Al<sub>5</sub>As<sub>2</sub>PSe<sub>3</sub> (Pmm2) was studied in DFT-r2SCAN, where its shear elastic modulus equals 31.6 GPa, its elastic modulus equals 79.4 GPa, its Poisson's ratio equals 0.26, its theoretical density equals 3.54 g/cm³, its modulus of hydrostatic compression equals 54.2 GPa and its elastic anisotropy (universal index) equals 0.96.
BaTiV<sub>2</sub>O<sub>8</sub> (P-3m1) was studied in DFT-r2SCAN, where its shear elastic modulus equals 36.6 GPa, its elastic modulus equals 94.7 GPa, its Poisson's ratio equals 0.30, its theoretical density equals 3.69 g/cm³, its modulus of hydrostatic compression equals 73.6 GPa and its elastic anisotropy (universal index) equals 0.59.
Within r2SCAN+rVV10, MgGa<sub>2</sub>SiAs<sub>4</sub> (Pmn2<sub>1</sub>) is found to have a shear elastic modulus of 38 GPa and an elastic modulus of 96 GPa.
Cs<sub>10</sub>Ge<sub>4</sub>MoS<sub>16</sub> (Cm) was studied in DFT-r2SCAN, where its shear elastic modulus equals 5 GPa and its elastic modulus equals 12 GPa.
Within DFT-r2SCAN, SrY<sub>2</sub>PdO<sub>6</sub> (P2<sub>1</sub>/c) is found to have a shear elastic modulus of 58.3 GPa, an elastic modulus of 150 GPa, a Poisson's ratio of 0.29, a theoretical density of 5.68 g/cm³, a modulus of hydrostatic compression of 109 GPa and an elastic anisotropy (universal index) of 0.48.
As measured, TiTa5C6 (alloy, Fm-3m) has a Young's modulus of 544 GPa. Within DFT-r2SCAN, TiTa<sub>5</sub>C<sub>6</sub> (C2/m) is found to have a shear elastic modulus of 229 GPa, an elastic modulus of 557 GPa, a Poisson's ratio of 0.22, a theoretical density of 12.9 g/cm³, a modulus of hydrostatic compression of 327 GPa and an elastic anisotropy (universal index) of 0.17.
Within DFT-r2SCAN, Sc<sub>4</sub>Ni<sub>3</sub>Au (R-3m) is found to have a shear elastic modulus of 41.1 GPa, an elastic modulus of 110 GPa, a Poisson's ratio of 0.34, a theoretical density of 6.91 g/cm³, a modulus of hydrostatic compression of 114 GPa and an elastic anisotropy (universal index) of 0.02.
Within DFT-r2SCAN, Bi4O3(BO3)2 (P21/c) is found to have a shear elastic modulus of 35.4 GPa, an elastic modulus of 91.8 GPa, a Poisson's ratio of 0.30, a theoretical density of 8.12 g/cm³, a modulus of hydrostatic compression of 73.9 GPa and an elastic anisotropy (universal index) of 0.57.
Within DFT-PBEsol, Y<sub>3</sub>Al<sub>4</sub> (Immm) is found to have a shear elastic modulus of 47 GPa and an elastic modulus of 115 GPa.
Within DFT-r2SCAN, V<sub>8</sub>C<sub>7</sub> (P4<sub>3</sub>32) is found to have a shear elastic modulus of 190 GPa and an elastic modulus of 458 GPa.
SrCa<sub>5</sub>S<sub>6</sub> (C2/m) was studied in DFT-r2SCAN, where its shear elastic modulus equals 41.3 GPa, its elastic modulus equals 101 GPa, its Poisson's ratio equals 0.22, its theoretical density equals 2.79 g/cm³, its modulus of hydrostatic compression equals 59.5 GPa and its elastic anisotropy (universal index) equals 0.27.
Within DFT-r2SCAN, Mg<sub>3</sub>MoN<sub>3</sub> (Cmcm) is found to have a shear elastic modulus of 56.6 GPa, an elastic modulus of 136 GPa, a Poisson's ratio of 0.20, a theoretical density of 4.19 g/cm³, a modulus of hydrostatic compression of 44.1 GPa and an elastic anisotropy (universal index) of 6.6.
Within DFT-r2SCAN, GdIr<sub>4</sub>B<sub>4</sub> (P4<sub>2</sub>/n) is found to have a shear elastic modulus of 73.6 GPa, an elastic modulus of 201 GPa, a Poisson's ratio of 0.37, a theoretical density of 14 g/cm³, a modulus of hydrostatic compression of 247 GPa and an elastic anisotropy (universal index) of 1.2.
Within r2SCAN+rVV10, zirconium monotelluride (ZrTe) (P4/nmm) is found to have a shear elastic modulus of 38.0 GPa, an elastic modulus of 92.0 GPa, a Poisson's ratio of 0.21, a theoretical density of 7.19 g/cm³, a modulus of hydrostatic compression of 39.8 GPa and an elastic anisotropy (universal index) of 2.7.
TiSnSe (P4/nmm) was studied in DFT-r2SCAN, where its shear elastic modulus equals 37.2 GPa, its elastic modulus equals 98.4 GPa, its Poisson's ratio equals 0.32, its theoretical density equals 6.68 g/cm³ and its modulus of hydrostatic compression equals 92.6 GPa.
Within r2SCAN+rVV10, YCdInCl<sub>6</sub> (P-31c) is found to have a shear elastic modulus of 6.1 GPa, an elastic modulus of 16.7 GPa, a Poisson's ratio of 0.36, a theoretical density of 3.25 g/cm³, a modulus of hydrostatic compression of 16.9 GPa and an elastic anisotropy (universal index) of 3.1.
Within DFT-r2SCAN, Ti<sub>3</sub>Al<sub>7</sub> (C2/m) is found to have a shear elastic modulus of 87.2 GPa, an elastic modulus of 210 GPa, a Poisson's ratio of 0.20, a theoretical density of 3.52 g/cm³, a modulus of hydrostatic compression of 117 GPa and an elastic anisotropy (universal index) of 0.11.
Within DFT-r2SCAN, Pb<sub>4</sub>Lu<sub>2</sub>O<sub>7</sub> (P2<sub>1</sub>) is found to have a shear elastic modulus of 20 GPa and an elastic modulus of 48 GPa.
Within DFT-r2SCAN, diyttrium trisulfide (Y<sub>2</sub>S<sub>3</sub>) (R-3c) is found to have a shear elastic modulus of 29 GPa and an elastic modulus of 76 GPa.
TiTa<sub>5</sub> (Cmmm) was studied in DFT-r2SCAN, where its shear elastic modulus equals 56.9 GPa, its elastic modulus equals 154 GPa, its Poisson's ratio equals 0.36, its theoretical density equals 14.7 g/cm³, its modulus of hydrostatic compression equals 179 GPa and its elastic anisotropy (universal index) equals 0.18.
SnV<sub>2</sub>O<sub>6</sub> (P-31m) was studied in DFT-r2SCAN, where its shear elastic modulus equals 113 GPa and its elastic modulus equals 291 GPa.
Within DFT-r2SCAN, layered perovskite Li<sub>2</sub>SrTa<sub>2</sub>O<sub>7</sub> (Cmcm) is found to have a shear elastic modulus of 90.1 GPa, an elastic modulus of 219 GPa, a Poisson's ratio of 0.22, a theoretical density of 6.78 g/cm³, a modulus of hydrostatic compression of 111 GPa and an elastic anisotropy (universal index) of 0.95.
BaLaBi<sub>2</sub>S<sub>6</sub> (P2<sub>1</sub>/c) was studied in r2SCAN+rVV10, where its shear elastic modulus equals 28.1 GPa, its elastic modulus equals 71.8 GPa, its Poisson's ratio equals 0.28, its theoretical density equals 5.76 g/cm³, its modulus of hydrostatic compression equals 53.5 GPa and its elastic anisotropy (universal index) equals 0.38.
Within DFT-r2SCAN, SrCaZn<sub>3</sub> (Cmcm) is found to have a shear elastic modulus of 15.2 GPa, an elastic modulus of 40.2 GPa, a Poisson's ratio of 0.32, a theoretical density of 4.22 g/cm³, a modulus of hydrostatic compression of 35.8 GPa and an elastic anisotropy (universal index) of 0.53.
Within r2SCAN+rVV10, C<sub>13</sub>H<sub>16</sub>F<sub>3</sub>NO (P-1) is found to have a shear elastic modulus of 3.2 GPa, an elastic modulus of 8.7 GPa, a Poisson's ratio of 0.35, a theoretical density of 1.38 g/cm³, a modulus of hydrostatic compression of 8.7 GPa and an elastic anisotropy (universal index) of 4.9.
TbBi<sub>2</sub>O<sub>4</sub>Br (P4/mmm) was studied in DFT-r2SCAN, where its shear elastic modulus equals 41.6 GPa, its elastic modulus equals 105 GPa, its Poisson's ratio equals 0.27, its theoretical density equals 8.55 g/cm³, its modulus of hydrostatic compression equals 66.4 GPa and its elastic anisotropy (universal index) equals 1.5.
Within r2SCAN+rVV10, Eu3As2S8 (R-3c) is found to have a shear elastic modulus of 11.1 GPa, an elastic modulus of 29.8 GPa, a Poisson's ratio of 0.35, a theoretical density of 4.41 g/cm³, a modulus of hydrostatic compression of 32.6 GPa and an elastic anisotropy (universal index) of 1.2.
Within r2SCAN+U, Nb<sub>2</sub>VO<sub>4</sub> (Pnnm) is found to have a shear elastic modulus of 120 GPa and an elastic modulus of 295 GPa.
Within r2SCAN+rVV10, C<sub>4</sub>H<sub>7</sub>N<sub>2</sub>O<sub>3</sub>PZn (P2<sub>1</sub>2<sub>1</sub>2<sub>1</sub>) is found to have a shear elastic modulus of 9.1 GPa, an elastic modulus of 23.7 GPa, a Poisson's ratio of 0.31, a theoretical density of 2.14 g/cm³, a modulus of hydrostatic compression of 19.0 GPa and an elastic anisotropy (universal index) of 0.74.
Within DFT-r2SCAN, HfZrBiAs (P-6m2) is found to have a shear elastic modulus of 60.0 GPa, an elastic modulus of 152 GPa, a Poisson's ratio of 0.27, a theoretical density of 10.1 g/cm³, a modulus of hydrostatic compression of 109 GPa and an elastic anisotropy (universal index) of 0.95.
CuPd<sub>5</sub>Se<sub>8</sub> (F-43m) was studied in DFT-r2SCAN, where its shear elastic modulus equals 20.7 GPa, its elastic modulus equals 57.7 GPa, its Poisson's ratio equals 0.39, its theoretical density equals 7.03 g/cm³, its modulus of hydrostatic compression equals 91.5 GPa and its elastic anisotropy (universal index) equals 0.20.
C<sub>22</sub>H<sub>24</sub>O<sub>16</sub>Pr<sub>2</sub> (P-1) was studied in r2SCAN+rVV10, where its shear elastic modulus equals 8.0 GPa, its elastic modulus equals 21.3 GPa, its Poisson's ratio equals 0.33, its theoretical density equals 2.12 g/cm³, its modulus of hydrostatic compression equals 17.5 GPa and its elastic anisotropy (universal index) equals 10.